r2SCAN meta-GGA gives tetragonal MnNiGe (No. 129) a calculated bandgap energy of 0.00 eV.
r²SCAN shifted to the HSE06 gap gives monoclinic CuAsP (No. 14) a n (λ = 589 nm, E at 55° to a) of 4.33, a refractive index (589 nm, 34° from c) of 4.81 and a RI at 589 nm (along b) of 4.95.
r2SCAN meta-GGA predicts that rhombohedral EuNi5In (No. 166) has an ε″ (interband, 3 eV) of 10 and an ε″ (interband, 5 eV) of 6.3.
r2SCAN meta-GGA gives tetragonal NiIr2 (No. 139) a mean Bader charge on nickel atoms of 0.28 e and a mean Bader charge on iridium atoms of -0.14 e.
r2SCAN meta-GGA gives hexagonal Ca2Pt7Ga12 (No. 174) an atomic volume of 17.1 A^3/atom.
r2SCAN meta-GGA gives a neutral vacancy on the magnesium sublattice (VMg) in trigonal BaSr2MgSi2O8 (No. 164) (Mg-rich limit) an E_form of 9.57 eV.
r2SCAN meta-GGA gives monoclinic LiTcF5 (No. 15) a calculated bandgap energy of 2.03 eV.
r2SCAN meta-GGA predicts that Gd4Al4O11 (P1) has a B/G ratio of 1.60, a longitudinal sound velocity vL of 6.68 km s⁻¹, a transverse elastic wave velocity vt of 3.90 km s⁻¹, a vm of 4.33 km s⁻¹, a Debye temperature TD of 582 K and a minimum lattice thermal conductivity of 1.6 W/m·K.
HSE06 hybrid DFT gives interstitial H in Ba2GaGeN (P21/m) a donor level (+1/0) above Ev of 0.38 eV and a donor level (+1/0) below Ec of 0.00 eV.
r2SCAN meta-GGA predicts that tetragonal Cu6TaVS8 (No. 115) has a u_rms,∥c(Cu, 298 K) of 0.117 Å, a √⟨u_⊥c²⟩ of Cu at 298 K of 0.117 Å, a u_rms,∥c(Ta, 298 K) of 0.076 Å, a √⟨u_⊥c²⟩ of Ta at 298 K of 0.077 Å, a u_rms,∥c(V, 298 K) of 0.078 Å and a √⟨u_⊥c²⟩ of V at 298 K of 0.077 Å.
r2SCAN meta-GGA predicts that the (010) surface of NdCuGe2 (Cmcm) (ending in Nd over Ge) has an electron work function of 2.35 eV.
r2SCAN meta-GGA gives the 193Ir Mössbauer effect in tetragonal Ag2IrF6 (No. 136) an iridium isomer shift referenced to metallic iridium of -1.77 mm/s.
r2SCAN meta-GGA predicts that a (110)-oriented tetragonal ZrTiGe surface (No. 129) has a surface energy of 1.92 J m⁻².
r²SCAN+rVV10 predicts that triclinic NaAg2SbCl8 (No. 2) has an electron band mass of 2.40 m_e.
r2SCAN meta-GGA predicts that tetragonal Cr3Rh4Si (No. 139) has an electric field gradient (EFG) Vzz at rhodium nuclei of 2.64 ×10²¹ V/m², a Rh quadrupolar asymmetry parameter ηQ of 0.46 and an electric field gradient (EFG) Vzz at silicon nuclei of 0.00 ×10²¹ V/m².
MACE-MPA-0 (machine-learned potential) predicts that trigonal CoPdNi2 (No. 156) has an E_form of 0.09 eV atom⁻¹.
r2SCAN meta-GGA gives monoclinic sodium yttrium oxide (NaYO2) (No. 15) a G-modulus of 64 GPa and an E of 160 GPa.
r2SCAN meta-GGA gives hexagonal V5Si3N (No. 193) a dNN(V–N) of 2.03 Å and a dNN(V–Si) of 2.46 Å.
r2SCAN meta-GGA predicts that rhombohedral nickel oxide (NiO) (No. 166) has an atomic volume of 9.0 A^3/atom. Experiment gives NiO (Fm-3m) a volume of 9.12 Å³/atom (diffraction).
r2SCAN meta-GGA gives rhombohedral Li2PtGe2 (No. 166) an E_form of -0.49 eV atom⁻¹.
r2SCAN meta-GGA predicts that rhombohedral Sc2FeZn3 (No. 166) has a ρλ product along the least favorable axis of 16.1 ×10⁻¹⁶ Ω m² and a degree of transport spin polarisation of 47 %.
a dielectric-dependent hybrid with spin–orbit coupling predicts that the β-(Al0.125Ga0.875)2O3/β-Ga2O3 heterojunction on β-Al0.75In0.25GaO3(−201) has a ΔEc (β-Ga2O3 relative to β-(Al0.125Ga0.875)2O3) of -0.171 eV, a calculated band gap Eg of β-(Al0.125Ga0.875)2O3 of 5.228 eV and a calculated band gap Eg of β-Ga2O3 of 5.038 eV.
r²SCAN with spin–orbit coupling predicts that monoclinic Fe3Co (No. 11) has a spin part of the magnetisation of 2.49 T. In experiments on Fe3Co (phase not stated), the saturation magnetisation is 2.504 T (298 K).
r2SCAN meta-GGA gives cubic Y2MgAg (No. 225) a reflectance dip wavelength of 480 nm and a dip reflectance of 38 %.